r2SCAN+rVV10 run on C12H8FN2O2V (P-1, triclinic) finished: hole mass (at 5° from a) = 3.9 m_e, hole mass (at 7° from [01−1]) = 8.1 m_e, hole mass (at 22° from [011]) = 19 m_e
r2SCAN with HSE06 band edges run on ScO2 (scandium dioxide) (C2/m, monoclinic), S-on-O substitution, site 4i at 0.4 0 0.55, in equilibrium with the phases into which the crystal would decompose finished: formation energy with Fermi level in mid gap = 9.06 eV
BEEF-vdW run on TiIn3 (I4/mmm, tetragonal) finished: lowest optical phonon at the zone centre (negative if imaginary) = 77.85 cm⁻¹
DFT-r2SCAN run on Cd6PdO8 (Fm-3m, cubic) finished: energy above hull = 0.0 meV/atom, cohesive energy = 3.35 eV/atom, density = 7.47 g/cm³
PET-OMat-S+D3(BJ) (machine-learned potential) run on CO2 (carbon dioxide) (R-3m, rhombohedral), at 1.5 GPa finished: volume = 13.3 Å³ per atom [observed: CO2 (Pa-3) at ambient pressure: volume = 14.82 Å³/atom (150 K, diffraction)]
DFT-r2SCAN run on m-hafnium oxide, defect pair of a Sr-on-Hf substitution and a W-on-Hf substitution finished: metastable transition level above valence band (+1/0) = 0.10 eV
r2SCAN+rVV10 run on Cu2HgSnTe3S (Cm, monoclinic) finished: energy of formation = -0.20 eV per atom
r2SCAN with HSE06 band edges run on Sr2LaGaO5 (Fmmm, orthorhombic), F-on-O substitution, site 8e at 0.25 0.25 0, in the growth that favours it most (remark: further charges may be stable) finished: formation energy with Fermi level in mid gap = -0.12 eV